First-principles data

triclinic NaTl₂TiCl₆ (space group P1̄) by HSE06 => theoretical smallest valence-to-conduction band separation at the same k-point 2.82 eV, theoretical energy gap including spin-orbit interaction 2.62 eV
monoclinic Ra₂Cu₂PuS₅ (space group C2/m) by HSE06 => theoretical smallest valence-to-conduction band separation at the same k-point 1.05 eV
monoclinic CsAg(NO₃)₂ (space group C2/m) by r2SCAN => theoretical smallest valence-to-conduction band separation at the same k-point 3.04 eV
ilmenite cadmium titanium oxide by PBEsol => theoretical smallest valence-to-conduction band separation at the same k-point 3.13 eV [measured: CdTiO3 (R-3): band gap 4.0 eV (film, 151.04 nm, UV-Vis transmission)]
hexagonal La₂Ti₄O₁₁ (space group P6₃) by HSE06 => theoretical smallest valence-to-conduction band separation at the same k-point 4.37 eV, theoretical energy gap including spin-orbit interaction 4.22 eV
monoclinic titania (TiO₂) (space group C2/m) by r2SCAN+U => theoretical smallest valence-to-conduction band separation at the same k-point 2.84 eV [measured: TiO2 (anatase, I41/amd): smallest direct gap 3.5 eV]
rhombohedral ordered RuTe₁.₇₅Se₀.₂₅ (space group R3) by HSE06 => theoretical smallest valence-to-conduction band separation at the same k-point 1.16 eV, mass per unit volume 8.95 g cm⁻³, energy above the lowest-energy combination of other phases 22 meV atom⁻¹
cubic Hf₃Pt₃As₄ (space group I4̄3d) by HSE06 => theoretical smallest valence-to-conduction band separation at the same k-point 1.86 eV, theoretical energy gap including spin-orbit interaction 1.51 eV, theoretical smallest direct gap including spin–orbit coupling (SOC) 1.68 eV
tetragonal AgCu₂SbTe₄ (space group I4̄2m) by HSEsol => theoretical smallest valence-to-conduction band separation at the same k-point 0.33 eV, theoretical energy gap including spin-orbit interaction 0.00 eV, mass per unit volume 6.29 g cm⁻³, energy above the lowest-energy combination of other phases 10 meV atom⁻¹
Mg4MnN4 (space group P-1) by r2SCAN => theoretical smallest valence-to-conduction band separation at the same k-point 0.48 eV
monoclinic K₃ClF₆ (space group P2₁/c) by HSE06 => theoretical smallest valence-to-conduction band separation at the same k-point 4.81 eV, theoretical energy gap including spin-orbit interaction 4.77 eV
In3GaO6 (space group R3) by HSE06 => theoretical smallest valence-to-conduction band separation at the same k-point 3.08 eV